First-principles data

Compound; Space group; System; Functional; Remark; Result; lab value
MnNbBr6; C2; -; r2SCAN+U+rVV10; the magnetic order is undecided; "largest atomic moment 4.51 μB; magnetisation 0.00 T; lead of parallel spins over the best other order 0.0 meV per magnetic atom"; -
LuNiGe3; #65; -; DFT-r2SCAN; -; volume 17.3 Å³/atom; -
Zr2Ag; #139; +1.5% biaxial strain in the (001) plane; DFT-PBEsol; -; "lattice constant a 3.266 Å; lattice constant c 11.66 Å; density 7.752 g/cm³; mean distance to the nearest neighbour 2.984 Å; shortest distance from Ag to its first shell of neighbours 2.984 Å; longest distance from Ag to its first shell of neighbours 3.266 Å"; unstrained Zr2Ag (C11b, I4/mmm): a = 3.253 Å
TiNiSi-type MnNiSi; -; -; DFT-PBE; -; "lattice constant a 5.831 Å; lattice constant b 3.554 Å; lattice constant c 6.891 Å"; a = 5.892 Å (powder, Guinier X-ray diffraction, on the paper's own axes)